Simulation summary

crystal	space group	system	functional	remark	result	expt.
Er₂K₃SbTe₆	C2/m, No. 12	-	r2SCAN+rVV10	-	hole effective mass mh* at 2° from [100] 0.78 m0; hole mass along the b-axis 0.85 m0; hole effective mass at 2 degrees from the direction perpendicular to the ab plane 12 m0	-
CsI₃Sn	P4/mbm, No. 127	-	r2SCAN+rVV10	-	B0 19 GPa	-
CN₂O₃Ti₆	C2/m, No. 12	-	r2SCAN meta-GGA	-	optical absorption per unit volume of a small spherical particle in water between 400 and 700 nm 37 μm²/μm³; optical absorption per unit volume of a small spherical particle in water between 700 and 1350 nm 3.3 μm²/μm³	-
AgCuZn₄	P4/mmm, No. 123	-	r2SCAN meta-GGA	-	ωp 8.53 eV; Fermi velocity vF (rms) 14.1 ×10⁵ m/s; bulk resistivity × electron mean free path 9.80 ×10⁻¹⁶ Ω m²; minimum plasma frequency 8.20 eV; Drude plasma energy (maximum over directions) 8.70 eV; ρλ product along the best axis 9.37 ×10⁻¹⁶ Ω m²	-
Ge₂In₂TiV₃	P3m1, No. 156	-	r2SCAN+rVV10	-	density of states N(E) averaged over approximately EF ± 0.2 eV 0.851 states/eV per atom	-
ScRh2NiB	P4/mmm	+3% biaxial strain in the (110) plane	r2SCAN meta-GGA	-	atomic volume 13.5 Å3/atom	-
Ba₂Te₇TiU	Pnma, No. 62	-	r2SCAN+rVV10	-	calculated Eg (with SOC) 0.00 eV	-
Cr₂PtTe₆	P3̄1m, No. 162	-	r2SCAN+rVV10	-	work function of the layer 5.28 eV; net moment μ_net of the free-standing layer 5.33 μB per formula unit; single-layer thickness (outermost atoms, center to center) 3.29 Å; monolayer strain on release from the crystal -5.6 %; centre-to-centre layer separation in the crystal 5.84 Å; minimum interatomic separation between neighbouring layers 3.68 Å	-
As₃Ca₂Ni₄Sn	P4̄m2, No. 115	-	r2SCAN meta-GGA	-	resistivity–mean free path product along the worst axis 15.6 ×10⁻¹⁶ Ω m²	-
Al₃GaNi₄	R3, No. 146	-	r2SCAN meta-GGA	-	atomic volume 12.0 Å3/atom	-
BaMgCuGe2	I-4m2	-	r2SCAN meta-GGA	-	resistivity–mean free path product along the worst axis 24.2 ×10⁻¹⁶ Ω m²	-
AlNi	P2₁3, No. 198	-	HSE06 hybrid DFT	-	lowest ω_opt(Γ) (< 0 if imaginary) 168.1 cm⁻¹	-
Au₅Pt	P4/mmm, No. 123	-	EAM (force field)	without LO-TO splitting	highest-frequency Γ mode without LO–TO splitting 128 cm⁻¹	-
Rh₄Sc₇Y₃	C2/m, No. 12	-	r2SCAN meta-GGA	-	net magnetic moment μ 0.00 μB/atom	-
MgPbSeTe	P2/m, No. 10	-	HSE06 hybrid DFT	-	calculated energy gap 0.69 eV	-
AlGa₃O₆	P1̄, No. 2	silicon atom occupying an aluminum lattice site (Si_{Al}), at the allowed chemical potentials that minimize its formation energy	r2SCAN with HSE06 band edges	-	formation energy at the VBM for charge state +1 -2.27 eV; formation energy at the VBM for charge state 0 2.32 eV	-
Al₃H₃Mn₂O₁₄Si₃	P2₁/m, No. 11	-	revTPSS	-	lattice parameter a 8.679 Å; length of lattice vector b 5.767 Å; unit cell dimension c 9.714 Å; angle between the a and c axes 109.14 degrees	-
B₄Co₂Ta	Immm, No. 71	-	r2SCAN meta-GGA	-	θD from the mean sound velocity 761.7 K	-
Br₅P	P4/nmm, No. 129	-	derived from diffusion Monte Carlo on cohesion (with LDA's fixed nodes) and from the RPA on formation and cohesion (on r2SCAN's orbitals)	-	cohesive energy missed by the RPA 0.17 eV per atom	-
As₂F₁₄H₂Mg	P1̄, No. 2	-	r2SCAN+rVV10	-	calculated energy gap 6.32 eV	-
Mn₂NiP₂V	Pmc2₁, No. 26	-	r2SCAN meta-GGA	-	maximum local magnetic moment 3.53 μB; μ_0M_s 0.00 T; abs(P(EF)) 0.00 %; ferromagnetic stabilization energy relative to the lowest competing magnetic order -32 meV per magnetic atom	-
hexagonal-diamond Ge	P63/mmc	+2.4% biaxial strain in the (11-20) plane	SevenNet-l3i5 (machine-learned potential)	-	atomic volume 24.6 Å3/atom	unstrained Ge (Fd-3m): volume = 22.63 Å³/atom (298 K, diffraction)
MgTi4GaN2	P-6m2	-	r2SCAN meta-GGA	-	optical absorption per unit volume of a small spherical particle in water between 400 and 700 nm 16 μm²/μm³; optical absorption per unit volume of a small spherical particle in water between 700 and 1350 nm 5.8 μm²/μm³	-
Rb2BaCdSb2	Pmc21	-	r2SCAN+rVV10 shifted to the HSE06 gap	-	RI at 589 nm (along a) 4.22; b-axis refractive index at 589 nm 3.52; refractive index for 589 nm light polarised parallel to the c-axis 3.77	-
AgO₂Sc	P6₃/mmc, No. 194	wavelength: 193	HSE06 hybrid DFT	-	HSE06 refractive index at 193 nm 1.87; birefringence at 193 nm from the HSE06 band structure 0.272	-
BBi₂Pt₆	C2/m, No. 12	-	r2SCAN meta-GGA	-	DOS at the Fermi level (SOC included) 0.49 per eV per atom	-
InNa₃O₈P₂	P2₁/c, No. 14	-	r2SCAN meta-GGA	-	principal EFG component Vzz at the In site 4.77 ×10²¹ V/m²; asymmetry parameter η of the In EFG tensor 0.68; In quadrupolar coupling constant CQ (absolute value) 89.0 MHz; In NQR frequency ν_NQR (highest line) 14.3 MHz	-
Rb2Po	Fm-3m	-	HSE06 hybrid DFT	-	calculated energy gap 2.18 eV	-
Pb2SeTe	C2/m	(010) surface, 17.8 Å film	DFT-LDA	-	calculated minimum direct band gap 0.708 eV	bulk PbSe0.5Te0.5 (alloy, Fm-3m): band gap = 0.3 eV (300 K, optical gap)
Cu₂F₈Ge	C2/m, No. 12	-	HSE06 hybrid DFT	-	size of the largest magnetic moment inside any copper atomic sphere 0.81 μB; size of the largest magnetic moment inside any fluorine atomic sphere 0.12 μB	-
AlPt₆Ta	P4/mmm, No. 123	-	MACE-MPA-0 (machine-learned potential)	-	C44 104.7 GPa; νH 0.337; longitudinal wave speed cL in a polycrystal 4.536 km/s; transverse elastic wave velocity in the polycrystal 2.248 km/s; θD from the mean sound velocity 301.7 K	-
Na₃ScTb₂Te₆	C2/m, No. 12	-	r2SCAN+rVV10	4f levels left out	formation energy relative to the convex hull 6 meV per atom; crystal density 5.47 g/cm^3; formation energy with SOC -1.500 eV per atom	-